Calculated properties

crystal; space group; case; theory; remark; result; expt.
AgCuCdSiSe4; I-4; -; r2SCAN meta-GGA; -; optical dielectric constant calculated with r2SCAN 8.08; -
Sr2Sn; Pnma; Y_Sr, 4c site (0.15, 0.25, 0.57), most favorable growth conditions for this defect; r²SCAN with HSE06 band edges; -; ΔH_f (E_F = E_VBM + E_g/2) 0.03 eV; -
Al4AsSb3; P-4m2; -; DFT-LDA; -; CBM effective mass 0.12 m₀; -
MgNiO3; C2/m; -; r²SCAN+rVV10; -; "theoretical density 4.38 g/cm³; energy relative to the most stable decomposition products 45 meV atom⁻¹; cohesive energy E_c 4.80 eV/atom"; -
Ir(111)/Rb2SnCl6(111) interface; -; -; r²SCAN+rVV10; -; "d_min (film–substrate) 2.41 Å; dipole potential step across the interface 0.786 eV"; -
LaSeF (lanthanum fluoride selenide); P63/mmc; Zr_La; r²SCAN with HSE06 band edges; further charges may be stable; "transition level ε(+/0) measured from the VBM 2.26 eV; transition level ε(+/0) measured down from the CBM 0.37 eV"; -
alunite (KAl3(SO4)2(OH)6); -; -; HSE06 hybrid DFT; -; theoretical bandgap 7.77 eV; -
CaMg9Rh2; I41/amd; -; r2SCAN meta-GGA; -; "Im ε_inter at ħω = 3 eV 6.4; Im ε_inter at ħω = 5 eV 3.0"; -
NaNiO2 (sodium nickelate); P21/c; (010)-oriented surface, 13.5 Å thick film; GGA-PBEsol; -; magnetic moment 0.25 μB/atom; -
SrRuTeO6; P312; at 600 K; r2SCAN meta-GGA; -; "upper cut-off frequency enclosing 50% of the integrated spectral thermal conductivity κ(ω) for 100 nm grains 72 cm⁻¹; upper cut-off frequency enclosing 90% of the integrated spectral thermal conductivity κ(ω) for 100 nm grains 186 cm⁻¹"; -
AgCuS2; P21/c; -; LAK; -; near-Fermi-level density of states (DOS, window half-width ≈ 0.2 eV) 0.371 states/eV per atom; -
MnTa3S8; P63mc; -; r2SCAN meta-GGA; -; "V_zz at the Mn nucleus -0.71 ×10²¹ V/m²; asymmetry parameter of the electric field gradient at Mn 0.00; modulus of the manganese nuclear quadrupole coupling e²Qq/h 5.67 MHz; frequency of the uppermost Mn NQR line 1.70 MHz; V_zz at the Ta nucleus 13.0 ×10²¹ V/m²; asymmetry parameter of the electric field gradient at Ta 0.38"; -
HfZrSnS6; Cm; +2% biaxial strain in the (001) plane, other dimensions held; rVV10; without LO-TO splitting; top zone-centre optical mode 312 cm⁻¹; -
Rb2Se2; P-62m; -; r²SCAN+rVV10 shifted to the HSE06 gap; -; "static index of refraction (electronic only) 1.88; ε_∞ 3.53; refractive index at 589 nm 1.96; zero-frequency electronic birefringence Δn(0) 0.323; double refraction for 589 nm light 0.376; photon energy hν at the 1 per micron onset of direct absorption 3.92 eV"; -
Mg3TaN3F; Pm-3m; -; GGA-PBEsol; -; "theoretical density 6.46 g/cm³; energy relative to the most stable decomposition products 76 meV atom⁻¹; electronic density of states at the Fermi level N(E_F) 0.14 per eV per atom"; -
C4H5N3O5; P-1; under biaxial strain of -1.2% in the (001) plane; r²SCAN+D3(BJ); -; atomic volume 9.3 Å³/atom; unstrained C4H5N3O5 (P-1): volume = 9.84 Å³/atom (170 K, diffraction)
Hf6RhIn2; P-62m; -; r2SCAN meta-GGA; -; electronic DOS at the Fermi energy 0.96 per eV per atom; -
Pt4Ge3Si; Pm; -; r2SCAN meta-GGA; -; bulk modulus K 164 GPa; -
MgGeP2; I-42d; (101) surface, ending in half a plane of P over Mg; r2SCAN meta-GGA; -; surface energy σ 0.97 J/m2; -
Hg2SiF5; Cm; -; r²SCAN+rVV10; -; "ħω_p (intraband, unscreened) 3.49 eV; lowest of the three principal unscreened plasma energies 0.11 eV; lowest bulk plasmon energy 3.68 eV; interband threshold energy E_ib 7.91 eV; above-plasmon transparency window width 4.23 eV; Q_LSP (−ε′/ε″) at 633 nm 2.3"; -
Cd5PbSe6; C2/m; -; GGA-PBEsol; -; atomic volume 23.2 Å³/atom; -
SrCrSeO6; C2; -; HSE06 hybrid DFT; -; theoretical smallest direct gap 2.88 eV; -
Ca2Bi2O2S3; C2/m; (10-1)-oriented surface, Ca-terminated, with O beneath, from the bulk band edges; r2SCAN meta-GGA; -; conduction band minimum below the vacuum level 2.41 eV; -
ZrNi4Cd; F-43m; -; r2SCAN meta-GGA; -; "average QTAIM atomic volume of Zr 13.2 Å3; average QTAIM atomic volume of Ni 12.6 Å3; average QTAIM atomic volume of Cd 16.0 Å3"; -
NiCu4Al2; R-3m; -; EAM (force field); doubtful: it relaxed to a cell whose proportions differ from the given one's by over 8%; bulk modulus K 80 GPa; -
Sc4Ag3Zn2; C2/m; -; r2SCAN meta-GGA; -; "mean-field transition temperature T_MF 135 K; T_CW 135 K; magnon energy bandwidth 368 meV"; -
Ra2AuAs; Fm-3m; -; r²SCAN+rVV10; -; magnetic moment 0.00 μB/atom; -
SrCaB4C4; P4/nbm; -; r2SCAN meta-GGA; -; "directional harmonic mean hole mass ⟨1/m_h*⟩⁻¹ 0.519 m₀; energy relative to the ordered I422 structure -12.60 meV atom⁻¹"; -
K5Br4F; I4/mmm; -; r²SCAN+rVV10; -; energy separation ΔE to the next valence band 0.00 eV; -
Ba2CuSn2F14; C2/c; -; r²SCAN+U; -; "spin splitting between the valence band edges 0.01 eV; energy separation between the spin-up and spin-down conduction band minima 1.32 eV"; -
LaIrBr; P-3m1; -; r²SCAN+rVV10; -; "orbital-resolved DOS at E_F for La 5d (eV⁻¹ per La atom) 0.10; orbital-resolved DOS at E_F for La 4f (eV⁻¹ per La atom) 0.027; orbital-resolved DOS at E_F for Ir 5d (eV⁻¹ per Ir atom) 0.46; orbital-resolved DOS at E_F for Br 4p (eV⁻¹ per Br atom) 0.029"; -
Sc2NbCo5Si2; P4/mbm; -; r2SCAN meta-GGA; -; "orbital-resolved DOS at E_F for Sc 3d (eV⁻¹ per Sc atom) 0.28; orbital-resolved DOS at E_F for Nb 4d (eV⁻¹ per Nb atom) 0.55; orbital-resolved DOS at E_F for Co 3d (eV⁻¹ per Co atom) 0.26; orbital-resolved DOS at E_F for Si 3p (eV⁻¹ per Si atom) 0.17"; -